DFT results

At the PET-MAD-S 1.6 (machine-learned potential) level, griceite (lithium fluoride) (+2% biaxial strain in the (111) plane) shows a volume of 8 Å³ per atom. Experiment gives unstrained LiF (Fm-3m) a volume of 8.17 Å³/atom (diffraction). At the r²SCAN level, Ni3BiSb2Te (P3m1) shows a volume of 20 Å³ per atom. At the r²SCAN level, ScCoGeH (P4/nmm) shows a volume of 12 Å³ per atom. According to r²SCAN, Mn9O8Cl2 (R-3m) has a volume of 12 Å³ per atom. At the r²SCAN+rVV10 level, NaTa2O5 (Cmmm) shows a volume of 12 Å³ per atom. According to PBEsol, Zr6AgBi2 (P-62m) has a volume of 22 Å³ per atom. According to HSE06, LiSCN (lithium rhodanide) (R3m) has a volume of 16 Å³ per atom. At the PBEsol level, SrRh2Sb2 (P3221) shows a volume of 24 Å³ per atom. According to r²SCAN, Mn2CoNi (Imm2) has a volume of 12 Å³ per atom. According to r²SCAN, KHgCd (Pmna) has a volume of 31 Å³ per atom. At the r²SCAN+rVV10 level, tetragonal BiOI (P4/nmm) shows a volume of 25 Å³ per atom. As measured, it has a volume of 24.34 Å³/atom (295 K, diffraction). According to r²SCAN, VMnNi2Sb2 (P-4m2) has a volume of 17 Å³ per atom. At the r²SCAN+U level, V2F5 (C2) shows a volume of 12 Å³ per atom. According to PBEsol, BeAlB (F-43m) has a volume of 10 Å³ per atom. According to PBEsol, Zr2TiN (P6_3/mmc) has a volume of 16 Å³ per atom. At the r²SCAN+rVV10 level, ScRuP (P-62m) shows a volume of 15 Å³ per atom.